Formula  Space group  System  Functional  Remark  Result  expt.
As4 Ba1 Pd4 Sr1  Cmmm, No. 65  -  r2SCAN  -  N(E) within ~0.4 eV of EF 0.424 states/eV per atom  -
Ag4 Cr3 K2 O12  P1, No. 1  -  r2SCAN+U  -  D_calc 4.29 g/cm3; energy above the lowest-energy combination of other phases 26 meV per atom  -
MnMoO4  I41md  -  r2SCAN+U  -  mean atomic volume 10.8 A^3/atom  MnMoO4 (C2/m): volume 14.23 Å³/atom (diffraction)
ordered Ta0.5Nb0.5W  Pmmm, No. 47  -  PET-OMAD-S (machine-learned potential)  without LO-TO splitting  highest phonon wavenumber at q = 0 (without LO–TO splitting) 250 1/cm  -
C3 Si2 Ti1  P3m1, No. 156  -  PBEsol  doubtful  average high-frequency dielectric constant 11.50; mean long-wavelength refractive index 3.390  -
B1 C2 Ga1 Li2  P-6m2, No. 187  -  PBEsol  -  calculated energy gap 0.00 eV  -
Ir3Al5  P63/mcm  -  r2SCAN  -  D_calc 9.94 g/cm3; energy above the lowest-energy combination of other phases 197 meV per atom; cohesive energy 5.64 eV per atom; DOS at the Fermi level 0.37 per eV per atom  -
As1 O6 Rb2 V1  P21, No. 4  -  r2SCAN  -  mean atomic volume 19.6 A^3/atom  -
L10 PdZn  P4/mmm, No. 123  -  PBEsol  -  mean atomic volume 13.7 A^3/atom  volume 14.06 Å³/atom (diffraction)
Co2AsP5  C2/m  -  r2SCAN  -  D_calc 4.90 g/cm3; energy above the lowest-energy combination of other phases 25 meV per atom; cohesive energy 4.10 eV per atom; DOS at the Fermi level 0.01 per eV per atom  -
As1 Ga1  -  biaxially strained by -3% in the (111) plane  GFN1-xTB (tight binding)  -  E(ε) − E(0) 16.91 meV per atom; average in-plane stress (σxx + σyy)/2 (tensile > 0) -4.010 GPa  -
B1 Pt3 Re1  P-3m1, No. 164  -  r2SCAN  -  D_calc 19.40 g/cm3; energy above the lowest-energy combination of other phases 93 meV per atom; cohesive energy 6.32 eV per atom  -
Eu2 N7 Si4  F-43m, No. 216  -  PBE  -  D_calc 5.33 g/cm3; energy above the lowest-energy combination of other phases 106 meV per atom; cohesive energy 5.56 eV per atom; DOS at the Fermi level 0.90 per eV per atom  -
Ru2 Ti1  Cmmm, No. 65  -  PBEsol  -  N(E) within ~0.2 eV of EF 1.163 states/eV per atom; G_VRH 74.70 GPa; Young's modulus (Voigt–Reuss–Hill average) 203.5 GPa; Poisson's ratio (Voigt–Reuss–Hill average) 0.362; longitudinal acoustic velocity (polycrystalline average) 5.924 km/s; vt (polycrystal) 2.752 km/s  -
Cu1 Pd1 Pt2  P4/mmm, No. 123  -  r2SCAN  -  mean atomic volume 14.3 A^3/atom  -
Bi1 Ca4 O1 P1  I4mm, No. 107  biaxially strained by +1% in the (100) plane, cell otherwise fixed  PET-MAD-S 1.6 (machine-learned potential)  -  min. optical phonon freq. at Γ (imag. as negative) 79.19 1/cm  -
Po6 Rb1 Sn2 Tl1  P1, No. 1  -  r2SCAN  -  E_f -0.26 eV per atom  -
Ca2MgC3N6  C2/m  -  PBEsol  -  E_f -0.86 eV per atom  -
Ba1 Nb1 O6 Ta1  P3, No. 143  -  PBEsol, Reuss's bound at 300 K  -  PBEsol-calculated K_Reuss at 300 K 79.2 GPa  -
Ge1 Li2 Mg1 O4  Pmn21, No. 31  start: r²SCAN  G0W0@r2SCAN  -  min. Eg^dir (G0W0, r2SCAN start) 7.21 eV; r2SCAN-based G0W0 direct–fundamental gap difference 0.00 eV  band gap 5.47 eV (orthorhombic Pmn2_1, powder, 300 K, diffuse reflectance spectroscopy)
P2 Se6 Sn1  R3, No. 146  -  rev-vdW-DF2  -  mean atomic volume 25.8 A^3/atom  -
Ag1 Ba1 In1  P-6m2, No. 187  -  r2SCAN  -  E_f -0.41 eV per atom  -
S2 Sn1  -  free-standing 2D crystal, bilayer, 180° twist, S on top of S  PBE+D3(BJ)  -  interlayer binding energy of the bilayer 0.185 J/m^2  -
Be1 H4 Li2  Fd-3m, No. 227  -  r2SCAN  without LO-TO splitting  highest phonon wavenumber at q = 0 (without LO–TO splitting) 1634 1/cm  -